Simulation summary

r2SCAN gives CoFe2Ni8 (C2/m) a volume of 10.8 Å^3/atom.

r2SCAN predicts that HgP2 (P21/c) has a volume of 23.2 Å^3/atom.

r2SCAN predicts that Co6Ge5 (C2/m) has a volume of 12.3 Å^3/atom.

r2SCAN+rVV10 gives C3N (C2/m) a volume of 8.2 Å^3/atom.

r2SCAN predicts that Ga10La2Ni (I4/mmm) has a volume of 18.9 Å^3/atom.

r2SCAN gives Al3AuCe (I4mm) a volume of 20.4 Å^3/atom.

r2SCAN gives Cs2Li2P2Se6 (C2/m) a volume of 31.4 Å^3/atom.

PBEsol gives Al2S5SeZn3 (R3) (+3% (0001) biaxial strain) a volume of 21.7 Å^3/atom.

r2SCAN gives CaMg(AsO4)F (C2/c) a volume of 12.1 Å^3/atom. Experiment gives it a volume of 12.11 Å³/atom (diffraction).

r2SCAN+rVV10 gives BaNa3Sb3Sr2 (Amm2) a volume of 32.6 Å^3/atom.

r2SCAN gives TlV3O8 (P21/m) a volume of 13.7 Å^3/atom. Experimentally, it has a volume of 13.55 Å³/atom (diffraction).

HSE06 predicts that Au3Cr (Pm-3m) has a volume of 17.2 Å^3/atom.

PBEsol gives NbRuSi (P-62m) a volume of 14.5 Å^3/atom.

r2SCAN predicts that GaInNb6 (Pm-3) has a volume of 17.9 Å^3/atom.

r2SCAN+D3(BJ) predicts that ZrICl (P1) (P1 order) has a volume of 28.2 Å^3/atom.

r2SCAN+rVV10 gives ScCl3·6H2O (P21/c) a volume of 11.0 Å^3/atom. In experiments on it, the volume is 11.47 Å³/atom (173 K, diffraction).